NiSiSe [Pca21] / GGA-PBEsol / ΔHf: -0.4 eV/atom
triclinic Au(AsF₆)F₂ [P1̄, triclinic] / r2SCAN+D4 / mass per unit volume: 5.01 g/cm³ / energy above the lowest-energy combination of other phases: 24 meV/atom
cubic calcium fluoride, -3% biaxial strain in the (001) plane / GGA-PBEsol / direction-averaged hole mass mh (harmonic mean): 1.812 m_0 / strain energy: 15.98 meV/atom / direction-averaged in-plane stress σip (positive for tension): -6.100 GPa
MoS₂:Nb (N_Nb = 10^19.8 cm⁻³, T_growth = 1100 °C, anion share = 0.76) / our DFT code (r2SCAN) / log10 of the p-type carrier density in 1/cm³: 19.80 / acceptor depth: 0.0980 eV / common logarithm of the solubility per cubic centimeter: 20.85 / supersaturation Δμ: -0.677 eV
CsGaS₂-mC16 / HSE / calculated bandgap: 4.4 eV
orthorhombic antimony trifluoride [Pnma, orthorhombic] / rev-vdW-DF2 / mass per unit volume: 4.53 g/cm³; vs experimental value: SbF3 (orthorhombic, Ama2): density 4.379 g/cm³ (294 K)
monoclinic LiLa₂AuO₆ [P2₁/c, monoclinic] / GGA-PBE / calculated lowest direct bandgap: 1.85 eV
Ba3MgMn2O6 [C2] / r²SCAN / cell volume per atom: 17 A^3/atom
trigonal AlBNP [P3m1, trigonal], +2.4% biaxial strain in the (0001) plane / PET-MAD-S 1.6 (machine-learned potential) / strain energy: 16.24 meV/atom / direction-averaged in-plane stress σip (positive for tension): 9.039 GPa
hcp Y [P63/mmc], at 4.5 GPa / GGA-PBEsol / cell volume per atom: 29 A^3/atom; vs experimental value: Y (P63/mmc) at ambient pressure: volume 33.79 Å³/atom (diffraction)
tetragonal scheelite bismuth vanadate / r2SCAN+rVV10 / cell volume per atom: 13 A^3/atom; vs experimental value: BiVO4 (Pbcn): volume 13.51 Å³/atom (diffraction)
BiO2 [P2/c] / r²SCAN / cell volume per atom: 15 A^3/atom; vs experimental value: BiO2 (P21/m): volume 23.80 Å³/atom (298 K, diffraction)
rhombohedral Ir₃Te₈ / r2SCAN+rVV10, for the best-conducting or the mean polarisation / energy of the lowest-lying plasmon mode for the most conducting or the mean polarization: 0.57 eV
cubic ordered EuCd₀.₅Zn₀.₅ [Fm3̄m, cubic] / r²SCAN / mass per unit volume: 7.17 g/cm³ / E_coh: 2.05 eV/atom / D(EF): 0.69 per eV per atom
cubic Mn₂Ni₃Sb₂ [Pn3̄m, cubic] / r²SCAN / ΔHf: -0.2 eV/atom
cubic CsSr₃GeCl₃ [Pm3̄m, cubic] / r²SCAN / mass per unit volume: 3.60 g/cm³ / energy above the lowest-energy combination of other phases: 69 meV/atom / E_coh: 3.55 eV/atom
tetragonal NaEuOs₄P₄ [P4/mmm, tetragonal] / r²SCAN / mass per unit volume: 10.54 g/cm³ / E_coh: 5.53 eV/atom / D(EF): 0.39 per eV per atom
tetragonal ordered Ge₀.₅Si₀.₅O₂ [I4̄, tetragonal] / GGA-PBEsol / cell volume per atom: 15 A^3/atom
trigonal In₂AlN₃ [P3̄m1, trigonal] / GGA-PBEsol / elastic stiffness coefficient c33: 423.6 GPa / elastic stiffness coefficient c44: 110.8 GPa / Hill-averaged Poisson ratio: 0.257 / longitudinal wave velocity of the polycrystalline aggregate: 6.934 km s⁻¹ / transverse elastic wave velocity in the polycrystal: 3.967 km s⁻¹ / ΘD (elastic): 588.3 K
zinc-blende GaP [F-43m], at 2 GPa / B3LYP / calculated minimum direct band gap: 3.268 eV; vs experimental value: GaP (F-43m) at ambient pressure: smallest direct gap 2.89 eV
tetragonal Na₂Li [I4/mcm, tetragonal] / GGA-PBEsol / cell volume per atom: 32 A^3/atom
cubic GdPt₄In [F4̄3m, cubic] / r²SCAN / shear modulus G: 59.1 GPa / Young's modulus: 159 GPa
rocksalt calcium telluride, at 8 GPa / GW (G0W0@PBE) / calculated bandgap: 2.1 eV; vs experimental value: CaTe (Fm-3m) at ambient pressure: optical gap 4.1 eV
hexagonal sodium peroxide [P6̄2m, hexagonal] / r2SCANh / calculated lowest direct bandgap: 4.05 eV / mass per unit volume: 2.69 g/cm³; vs experimental value: density 2.55 g/cm³ (293 K)
AuPd2In [P-3m1], on the lattice of AuAg2In / LAK / mean density of states in a window of roughly ±0.2 eV centred on EF: 0.441 states/eV per atom
NbNi2Al [Fm-3m] / GGA-PBEsol / ΔHf: -0.5 eV/atom
trigonal Pb₂SnTeSe₂ [P3̄m1, trigonal] / r2SCAN+rVV10 / cell volume per atom: 30 A^3/atom
slab of Si(111) (surface site fractions ⅔ H and ⅓ I, lattice strain −3%) / VASP (HSE06) / ionisation potential: 5.04 eV / electron affinity (E_vac − EC): 4.24 eV
LiCu3S2 [R3m] / HSE / calculated bandgap: 0.9 eV
L10 titanium aluminide, at 15 GPa / vdW-DF-cx / cell volume per atom: 14 A^3/atom
rhombohedral NiMnCr₂O₆ [R3, rhombohedral] / r²SCAN / magnetic moment: 0.7 Bohr magnetons per atom
monoclinic Tl₄MoO₅ [C2, monoclinic] / r²SCAN / cell volume per atom: 19 A^3/atom